* Zn2Ga3AlO8 (R-3m): MGGAC calculated Eg (direct) 3.950 eV
* CsRb2Na3Sb2 (R-3m): PBEsol calculated Eg (direct) 0.440 eV
* InSiO3 (P-31m): r2SCAN calculated Eg (direct) 2.658 eV
* SbN2F5 (Immm): TASK calculated Eg (direct) 5.811 eV
* Mg2Cd2HgSeTe4 (Cm), (010) biaxial strain, ε = -2%: PBEsol calculated Eg (direct) 0.728 eV
* alpha-PbO2-type GeO2 (Pbcn), +5.4% shear strain between [001] and [010]: HSE06 calculated Eg (direct) 4.098 eV, energy difference ΔE with respect to the unstrained lattice 11.56 meV atom⁻¹, shear stress 7.513 GPa [expt.: unstrained GeO2 (rutile, P42/mnm): band gap 4.68 eV (10 K, optical absorption)]
* Cd4STe3 (R3m), on the lattice of Hg4STe3: HSEsol calculated Eg (direct) 0.943 eV
* Sr2AlO3H (I4mm), at 12 GPa: HSE12s calculated Eg (direct) 6.246 eV